Calculated properties

| crystal | symmetry | method | result | experiment |
|---|---|---|---|---|
| α-strontium carbodiimide | - | r²SCAN | average volume per atom 17 Å³/atom | SrCN2 (R-3m): volume = 17.12 Å³/atom (293 K, diffraction) |
| Tl2SBr6 | No. 225 | GGA-PBEsol | ⟨ε_∞⟩ 7.280; long-wavelength refractive index n_∞ averaged over polarisation directions 2.698; optical birefringence (extraordinary minus ordinary) 0.000 | - |
| Pd3PtSe4 | No. 84 | r²SCAN | elastic modulus c11 148 GPa; elastic modulus c12 82.0 GPa; elastic modulus c13 79.3 GPa; elastic modulus c33 167 GPa; elastic modulus c44 20.7 GPa; elastic modulus c66 35.7 GPa | - |
| ScZnGe | No. 62 | r²SCAN | DOS at the Fermi level 0.60 per eV per atom | - |